Computed values

formula & symmetry & case & functional & remark & result & measured \\
\hline
barite-type barium fluoroberyllate & - & - & r²SCAN & - & maximum phonon frequency 950 cm⁻¹; highest long-wavelength LO phonon frequency ωLO 950 cm⁻¹; average phonon frequency 328 cm⁻¹; ΘD from the first moment of the phonon DOS 630 K; widest gap in the phonon density of states 203 cm⁻¹; vibrational energy at 0 K 61.1 meV atom⁻¹ & - \\
AuGe & P63/mmc, #194 & - & r²SCAN & - & color coordinate L* 91; CIE a* -2; b* coordinate in CIELAB colour space 5; chroma in the CIE L*a*b* colour space 6 & - \\
Sr4PtN & C2/c & - & r²SCAN & - & compression modulus 34 GPa & - \\
Y5Si6 & Cmmm & - & r²SCAN & - & average vacancy-set energy 1.22 eV & - \\
Sr4MnSn3O12 & Im-3m & - & r2SCAN+U & - & Mn-site μ_spin magnitude (incl. SOC) 2.65 μ_B & - \\
AgMgSc2 & P4/mmm, #123 & - & r²SCAN & - & reflectivity at 450 nm 48 %; reflectivity at 550 nm 53 %; reflectivity at 633 nm 53 %; reflectivity at 650 nm 53 % & - \\
tungstenite (tungsten disulphide) & P63/mmc, #194 & W self-interstitial (W_i) & HSE06 & further charges may be stable & (+2/+1) defect level above the top of the valence band 1.00 eV; (+2/+1) defect level below the bottom of the conduction band 0.66 eV; (+1/0) defect level above the top of the valence band 1.26 eV; (+1/0) defect level below the bottom of the conduction band 0.40 eV & - \\
YLa3O6 & R-3, #148 & Zr substituting for Y (Zr_Y), 3a site (0, 0, 0), most favorable growth conditions for the defect & r2SCAN with HSE06 band edges & further charges may be stable & defect formation energy at the valence band maximum (q = +1) -4.35 eV; defect formation energy at the valence band maximum (q = 0) 0.56 eV & - \\
C14H16O4Se & C2/c & - & r2SCAN+rVV10 & - & average electron effective mass 5.40 m₀ & - \\
F-43m CdS(110) on Fd-3m Ge(110), fit 3 & - & - & r2SCAN+rVV10 with dielectric-dependent hybrid r2SCAN band edges & this method missed its lab check & valence band lineup (CdS measured from Ge) -2.39 eV; conduction band lineup (CdS measured from Ge) -0.40 eV & the interface of Ge with CdS: valence band offset = 1.75 eV (in size, amorphous Ge on cleaved CdS, photoemission), conduction band offset = 0 eV (in size, amorphous Ge on cleaved CdS, photoemission) \\
Fe6Ge5 & C2/m & at 300 K & r²SCAN & - & third-order anharmonic force in classically sampled thermal configurations as a percent of the harmonic force 18; percent 4-phonon contribution to τ⁻¹ of heat-carrying phonons 6; percentage of lattice thermal conductivity from wave-like tunnelling 22 & - \\
Sb3Al on amorphous Al2O3 & - & - & r2SCAN with HSE06 band edges & a learned potential made the glass; doubtful & hole Schottky barrier 4.07 eV & - \\
Ba3CaFeRuO9 & P3m1 & - & r²SCAN & - & formation enthalpy -2.36 eV atom⁻¹ & - \\
Pt9Zr2Ge & P4/mmm, #123 & - & r²SCAN & - & calculated band gap in the presence of spin-orbit coupling 0.00 eV & - \\
PdRhMgSc & F-43m, #216 & - & r²SCAN & - & mean atomic volume 16.1 Å³ per atom & - \\
FeBa3N3 & P63/m, #176 & - & HSE06 & - & calculated electronic band gap 0.28 eV & - \\
defect chalcopyrite Al2HgTe4 & - & - & HSE06+SOC & - & σ/τ at zero doping and T = 900 K 0.00018 ×10¹⁸ per Ω m s & - \\
CuMg2N & Cmcm, #63 & - & r²SCAN & - & elastic modulus c11 182 GPa; elastic modulus c12 54.1 GPa; elastic modulus c13 43.0 GPa; elastic modulus c22 90.6 GPa; elastic modulus c23 49.0 GPa; elastic modulus c33 179 GPa & - \\
CmAt3 & R-3 & - & r2SCAN+rVV10 & - & calculated electronic band gap 2.32 eV & - \\
CeLaO2I2 & P4mm, #99 & - & r2SCAN+rVV10 & - & Ce 4f orbital occupancy per atom 1.2; occupied Ce 4f band centre relative to the VBM -0.48 eV; O 2p orbital occupancy per atom 4.7; occupied O 2p band centre relative to the VBM -4.68 eV; I 5p orbital occupancy per atom 5.3; occupied I 5p band centre relative to the VBM -3.55 eV & - \\
arsenic(III) selenide & P-1, #2 & - & r2SCAN+rVV10 & - & electron effective mass parallel to the layers 0.95 m₀; electron effective mass for density of states calculations 1.3 m₀; Nc at room temperature 3.6e+19 cm⁻³; energy offset of the second conduction band from the first 0.23 eV; hole effective mass mp* 0.98 m₀; hole effective mass parallel to the layers 1.4 m₀ & - \\
AlInSb2 & I-42d, #122 & - & r²SCAN & - & slope of the CB edge energy vs. temperature at room temperature in a fixed cell -0.15 meV/K; fixed-lattice zero-point renormalisation of the conduction band edge -12 meV; electron–phonon renormalisation of the conduction band minimum at room temperature with fixed lattice parameters -48 meV & - \\
Ga5Ir2 & C2/c, #15 & - & r²SCAN & - & compression modulus 123 GPa & - \\
GaTi2C & R-3m, #166 & - & HSE06 & doubtful: it includes the strain energy of another functional's geometry & formation enthalpy -0.87 eV atom⁻¹ & - \\
ThMgRb2Te4 & P2/m, #10 & - & r2SCAN+SOC & - & band gap Eg including spin-orbit coupling (r2SCAN) 1.44 eV & - \\
L12 Pt3Cr & - & - & r²SCAN & - & unit-cell edge length a 3.896 Å & a = 3.873 Å (diffraction) \\
Li3(NH)(NH2) & Pm & - & HSE06 & - & calculated electronic band gap 3.31 eV & - \\
zinc-blende ZnS & F-43m & Na on Zn's site next to a vacancy of S & r²SCAN & - & metastable (+1/0) defect level above the top of the valence band 1.74 eV; metastable (0/−1) defect level above the top of the valence band 1.16 eV & - \\
ScNaCs2H6 & Fm-3m, #225 & - & DD-RSH-CAM & - & calculated direct gap Eg,dir 5.970 eV & - \\
Zn2Ni7Ca3 & R-3m, #166 & - & r²SCAN & - & absorption cross section per particle volume (C_abs/V) for a small sphere immersed in water, 400 to 700 nm 23 μm²/μm³; absorption cross section per particle volume (C_abs/V) for a small sphere immersed in water, 700 to 1350 nm 4.8 μm²/μm³ & - \\
strontium tin oxide & Imma, #74 & conduction electrons & HSE06+SOC & - & thermoelectric power (TEP) at room temperature with doping of 1e+18 per cubic centimetre -346 μV K⁻¹; thermoelectric power (TEP) at room temperature with doping of 1e+19 per cubic centimetre -161 μV K⁻¹; thermoelectric power (TEP) at room temperature with doping of 1e+20 per cubic centimetre -45 μV K⁻¹ & - \\
C16H11AgN4O3 & P-1 & - & r2SCAN+rVV10 & - & hull distance 468 meV atom⁻¹; cohesive energy 5.05 eV atom⁻¹; ρ 1.85 g cm⁻³ & - \\